{"formula": "GaCdSbTe", "sg": "R3m, no. 160", "xc": "r2SCAN meta-GGA", "formation energy [eV per atom]": -0.4}
{"formula": "CuNiPtHf", "sg": "Pmmm, no. 47", "xc": "r2SCAN meta-GGA", "formation energy [eV per atom]": -0.5}
{"formula": "Sn3InPt4", "sg": "P63/mmc, no. 194", "xc": "r2SCAN meta-GGA", "formation energy [eV per atom]": -0.6}
{"formula": "Ba2LaNbO6", "sg": "I4/m", "xc": "r2SCAN meta-GGA", "formation energy [eV per atom]": -3.4}
{"formula": "Re5V3", "sg": "P4/mmm, no. 123", "xc": "RPA@r²SCAN", "formation energy [eV per atom]": -0.2}
{"formula": "MgHf2Pt9", "sg": "P4/mmm", "xc": "r2SCAN meta-GGA", "formation energy [eV per atom]": -1.0}
{"formula": "Ag2CdSiTe3S", "sg": "Cm", "xc": "r²SCAN+rVV10", "formation energy [eV per atom]": -0.3}
{"formula": "SiTe", "sg": "Cmc21", "xc": "HSE06+D3", "formation energy [eV per atom]": 0.0}
{"formula": "Heusler InTiPd2", "xc": "r²SCAN+rVV10", "formation energy [eV per atom]": -0.6}
{"formula": "ZnCr4C2As", "sg": "P-6m2, no. 187", "xc": "r2SCAN meta-GGA", "formation energy [eV per atom]": 0.0}
{"formula": "Co2FeLu3C3", "sg": "P-4m2, no. 115", "xc": "r2SCAN meta-GGA", "formation energy [eV per atom]": -0.4}
{"formula": "laitakarite (Bi4Se3)", "sg": "R-3m, no. 166", "xc": "r²SCAN+rVV10", "formation energy [eV per atom]": -0.3}
{"formula": "Lu5Ge3O", "sg": "P63/mcm, no. 193", "xc": "r2SCAN meta-GGA", "formation energy [eV per atom]": -1.5}
{"formula": "Na8P8O24·6H2O", "sg": "P-1, no. 2", "xc": "r2SCAN meta-GGA", "formation energy [eV per atom]": -2.0}
{"formula": "ZnPb2MgTe4", "sg": "I-4, no. 82", "xc": "r2SCAN meta-GGA", "formation energy [eV per atom]": -0.5}
{"formula": "rock-salt BaO", "sg": "Fm-3m", "xc": "r²SCANh", "formation energy [eV per atom]": -2.8, "lab value": "formation enthalpy -548 kJ/mol (quoted experimental value)"}